DFT results

LiYP4O12 (lithium yttrium tetraphosphate) (C2/c, No. 15); DFT-r2SCAN; maximum polar LO phonon wavenumber: 1338 cm^-1
ordered Ba0.5Ca0.5AuAs0.75P0.25 (Cm, No. 8), 2 GPa; DFT-PBEsol; atomic volume: 23 Å3/atom
antimonselite (diantimony triselenide); r2SCAN+rVV10; E_f: -0.2 eV per atom; vs experimental value: formation enthalpy -128 kJ/mol (at 298.15 K, by direct synthesis calorimetry)
Ca3Ge0.476Sn0.524O (Pm-3m, No. 221), disordered solid solution; DFT-r2SCAN; ΔE_mix: 2.8 meV atom⁻¹; enthalpic interaction parameter: 0.057 eV per shared site; ρ: 3.58 g/cc; deviation from Vegard's law, (V − V_Vegard)/V_Vegard: 0.0 %
Si6Ti2V (C222, No. 21); DFT-r2SCAN; Ti 3d partial density of states at the Fermi level per eV per Ti atom: 0.62; V 3d partial density of states at the Fermi level per eV per V atom: 0.75; Si 3p partial density of states at the Fermi level per eV per Si atom: 0.094
BaLa2O5Pd (P4/mbm, No. 127); the Bethe-Salpeter equation for an X-ray absorption spectrum (on r2SCAN's bands) (remark: at one of O's 2 sites); BSE-calculated cross-section σ at the first peak of the oxygen K-edge NEXAFS spectrum: 1.42 Mb
C14H16CuN2O6 (P21/c, No. 14); r2SCAN+rVV10; N-site V_zz: -5.98 ×10²¹ V/m²; asymmetry parameter of the electric field gradient at N: 0.18; N NQCC (absolute value): 2.95 MHz; highest NQR transition frequency for N: 2.35 MHz; Cu-site V_zz: -15.2 ×10²¹ V/m²; asymmetry parameter of the electric field gradient at Cu: 0.09
Be3HgS2Se2 (Fmm2, No. 42); evGW0@PBEsol; calculated band gap E_g: 3.0 eV
tetragonal AgAlS2(101)/tetragonal MgSiAs2(101) stack, coincidence cell 2; r2SCAN+rVV10; d_min across the interface: 2.40 angstrom
Ni2In-type GaMnPt; PBEsol+DMFT at 600 K with a fixed double counting; relative DMFT spectral weight of the magnetic ions at the poorer gap edge (taken as 0 for no gap or a gap set by a wide band): 0.00 %; average long-lived magnetic moment of the Mn atoms from DMFT: 3.73 μ_B
YCoNi3Sn6 (Cm), -2% biaxial strain in the (001) plane; PBEsol+DMFT; largest screened d-shell local moment in the paramagnetic phase: 0.135 μ_B; maximum equal-time d-shell moment: 1.332 μ_B; quasiparticle mass renormalisation: 1.175
Ga4O15Sr6Y2 (C2, No. 5), Mg substituting for Y (Mg(Y)); r2SCAN with HSE06 band edges; N_unpaired (q = +1): 0.00; N_unpaired (q = 0): 1; N_unpaired (q = -1): 0.00
AgCu2O4 (P-1); DFT-r2SCAN; 44 component of the elastic stiffness tensor in Voigt notation: 28.3 GPa; 55 component of the elastic stiffness tensor in Voigt notation: 21.3 GPa; 66 component of the elastic stiffness tensor in Voigt notation: 55.7 GPa; 14 component of the elastic stiffness tensor in Voigt notation: 14.4 GPa; 15 component of the elastic stiffness tensor in Voigt notation: 9.5 GPa; 16 component of the elastic stiffness tensor in Voigt notation: -27.9 GPa
AlLa3MgO8Sr (Amm2, No. 38); DFT-r2SCAN; high-frequency dielectric constant ε_∞: 4.25; ε_ion: 29.6; refractive index (RI): 2.06; linear birefringence: 0.066; reflectance in the transparent region below the gap: 0.120; electronic polarizability: 22.8 Å³ per formula unit
MgRu5Ta4 (P4/mmm, No. 123); DFT-r2SCAN; reflectance at 450 nm: 54 %; reflectance at 550 nm: 53 %; reflectance at 633 nm: 48 %; reflectance at 650 nm: 48 %
tetragonal strontium titanium trioxide, +2% [100] uniaxial strain, lateral dimensions fixed; DFT-r2SCAN; lowest Γ-point phonon frequency excluding acoustic modes (imaginary reported as negative): -160.7 cm^-1; average ε_∞: 5.676; directionally averaged long-wavelength refractive index: 2.382; vs experimental value: unstrained SrTiO3 (Pm-3m): electronic permittivity 6.2 (from n squared); unstrained SrTiO3 (cubic, Pm-3m): refractive index 2.38 (at 656.3 nm)
K3Cu2ZnF9 (P-3m1); DFT-HSE06; calculated E_g^dir: 3.21 eV
Br2MnPbS (Pnma, No. 62); r2SCAN+U+rVV10; E_f: -1.0 eV per atom
F4InNa (P31, No. 144); DFT-r2SCAN; nearest-neighbour In–F distance: 2.07 angstrom; nearest-neighbour Na–F distance: 2.31 angstrom
PuCoSi2 (P21/m); DFT-r2SCAN; average energy of a set of vacancies: 2.05 eV
K2UO2Se2 (C2/m); DFT-r2SCAN; energy above the ground-state hull: 0.0 meV atom⁻¹; cohesive energy E_c: 4.81 eV per atom; ρ: 4.82 g/cc; spin-orbit-corrected formation energy per atom: -2.273 eV per atom
ordered In0.3Ga0.1Al0.6As0.6Sb0.4 (C2, No. 5), +1% strain applied along the [100] axis; DFT-PBEsol; atomic volume: 27 Å3/atom
Pb4Se2SnTe3 (R3m, No. 160), biaxial ε_∥ = -1.5%, (0001) plane; DFT-r2SCAN (remark: without LO-TO splitting); highest Γ-point phonon frequency: 143 cm^-1
CGa2Ta3 (P4132, No. 213); DFT-r2SCAN; N(E_F) with SOC: 0.24 per eV per atom
Rh6VZn (P4/mmm, No. 123); DFT-r2SCAN; Im ε_inter at ħω = 3 eV: 18; Im ε_inter at ħω = 5 eV: 5.3
BaS6Sb2Sn (P-1, No. 2); DFT-r2SCAN; calculated band gap E_g: 1.4 eV
C40 tantalum disilicide (P6422, No. 181); DFT-r2SCAN; pressure coefficient of the highest-frequency mode: 3.0 cm-1/GPa; mode Grüneisen parameter of the highest-frequency phonon: 1.40; minimum Grüneisen coefficient of vibrational modes with wavenumbers of at least 50 cm-1: 1.0; incompressibility: 195 GPa; vs experimental value: bulk modulus 192.5 GPa (295 K, resonant ultrasound spectroscopy)
RbCrS2 (R-3m); DFT-r2SCAN; magnetic moment: 0.8 μB per atom
Ba3MgO9Sb2 (P63/mmc, No. 194), Al substituting for Mg (Al(Mg)), under the most favorable growth conditions for the defect; r2SCAN with HSE06 band edges; formation energy in the +1 charge state with the Fermi level at the valence band maximum: -2.54 eV; formation energy in the -1 charge state with the Fermi level at the valence band maximum: 5.74 eV
As2AuNi (P-3m1, No. 164); DFT-r2SCAN; Im ε_inter at ħω = 0.5 eV: 38; Im ε_inter at ħω = 0.75 eV: 50; Im ε_inter at ħω = 1 eV: 40; Im ε_inter at ħω = 1.25 eV: 42; Im ε_inter at ħω = 1.5 eV: 41; Im ε_inter at ħω = 2 eV: 22
AuAlS2 (C2/c), -0.75% biaxial strain in the (001) plane; evGW0@PBEsol; calculated band gap E_g: 1.3 eV
Fe2NiPd (I4/mmm, No. 139); DFT-r2SCAN; Im ε_inter at ħω = 3 eV: 17; Im ε_inter at ħω = 5 eV: 5.9